First-principles data

PdPt<sub>3</sub>S<sub>4</sub> [C2/m] | DFT (PBEsol) (remark: without LO-TO splitting) | highest optical phonon frequency at Γ: 376 cm^-1
AuAgCl<sub>6</sub> [R-3], (0001) biaxial strain, ε = -1.5% | r2SCAN meta-GGA (remark: without LO-TO splitting) | highest optical phonon frequency at Γ: 310 cm^-1
2H-Si<sub>0.5</sub>Ge<sub>0.5</sub> | PET-MAD-S 1.6 (machine-learned potential) (remark: without LO-TO splitting) | highest optical phonon frequency at Γ: 413 cm^-1 [lab value: Si0.5Ge0.5 (diamond-type random alloy, Fd-3m): highest zone-centre phonon 490 cm⁻¹ (film, 300 K, Raman scattering)]
Ag2CuGeSe4 [I-4] | SevenNet-l3i5 (machine-learned potential) (remark: without LO-TO splitting) | highest optical phonon frequency at Γ: 232 cm^-1
AgCu<sub>2</sub>Ga [P-6m2] | DFT (PBEsol) (remark: without LO-TO splitting) | highest optical phonon frequency at Γ: 236 cm^-1
γ-ZrH, (001) biaxial strain, ε = -0.8% | DFT (PBEsol) (remark: without LO-TO splitting) | highest optical phonon frequency at Γ: 1362 cm^-1
TiPd<sub>2</sub>Sn [I4/mmm] | PET-OMat-S (machine-learned potential) (remark: without LO-TO splitting) | highest optical phonon frequency at Γ: 185 cm^-1
CsGeSbI<sub>6</sub> [P312], 4 GPa | r2SCAN meta-GGA (remark: without LO-TO splitting) | highest optical phonon frequency at Γ: 178 cm^-1
Li<sub>2</sub>CaMgBr<sub>6</sub> [R3] | SevenNet-l3i5 (machine-learned potential) (remark: without LO-TO splitting) | highest optical phonon frequency at Γ: 262 cm^-1
L12 Ni3Fe [Pm-3m], +1.2% biaxial strain in the (001) plane | MACE-MPA-0 (machine-learned potential) (remark: without LO-TO splitting) | highest optical phonon frequency at Γ: 265 cm^-1
Au<sub>2</sub>In<sub>2</sub>Sb [P3m1] | PET-OMAD-S (machine-learned potential) (remark: without LO-TO splitting) | highest optical phonon frequency at Γ: 144 cm^-1
Sr<sub>2</sub>Mn<sub>2</sub>OTe<sub>2</sub>F<sub>2</sub> [I4/mmm] | DFT (PBEsol) (remark: without LO-TO splitting) | highest optical phonon frequency at Γ: 328 cm^-1
Mg<sub>2</sub>BN<sub>2</sub>Br [C2/c] | r2SCAN meta-GGA (remark: without LO-TO splitting) | highest optical phonon frequency at Γ: 1757 cm^-1
TiNbPd<sub>4</sub> [Pmmm] | PET-OMAD-S (machine-learned potential) (remark: without LO-TO splitting) | highest optical phonon frequency at Γ: 223 cm^-1
Co<sub>4</sub>Al<sub>3</sub>Ge [P4/mmm] | DFT (PBEsol) (remark: without LO-TO splitting) | highest optical phonon frequency at Γ: 385 cm^-1
ordered Cd<sub>0.5</sub>Hg<sub>0.25</sub>Zn<sub>0.25</sub>S [R3m], +3% axial strain along [1-100] at fixed cross-section | HSE06 hybrid DFT (remark: without LO-TO splitting) | highest optical phonon frequency at Γ: 312 cm^-1
In<sub>2</sub>SnPb [I-4m2], +2% uniaxial strain parallel to [010] | HSE06 hybrid DFT (remark: without LO-TO splitting) | highest optical phonon frequency at Γ: 102 cm^-1
SrSnF<sub>6</sub> [R-3m] | r2SCAN meta-GGA (remark: without LO-TO splitting) | highest optical phonon frequency at Γ: 601 cm^-1
TiNb<sub>5</sub> [C2/m] | HISS (remark: without LO-TO splitting) | highest optical phonon frequency at Γ: 216 cm^-1
ordered Zr<sub>0.5</sub>Hf<sub>0.5</sub>S<sub>1.5</sub>Te<sub>0.5</sub> [P3m1] | r2SCAN+rVV10 (remark: without LO-TO splitting) | highest optical phonon frequency at Γ: 324 cm^-1
Nb<sub>2</sub>MoCo [P4/mmm], +3.6% uniaxial strain parallel to [001] | DFT (PBEsol) (remark: without LO-TO splitting) | highest optical phonon frequency at Γ: 234 cm^-1
Ti<sub>4</sub>CO [P2/m] | HSE06 hybrid DFT (remark: without LO-TO splitting) | highest optical phonon frequency at Γ: 666 cm^-1
LaAu<sub>2</sub>Si<sub>2</sub> [P4/nmm] | DFT (PBEsol) (remark: without LO-TO splitting) | highest optical phonon frequency at Γ: 347 cm^-1
HfGeO4 [P-421m] | r2SCAN meta-GGA (remark: without LO-TO splitting) | highest optical phonon frequency at Γ: 828 cm^-1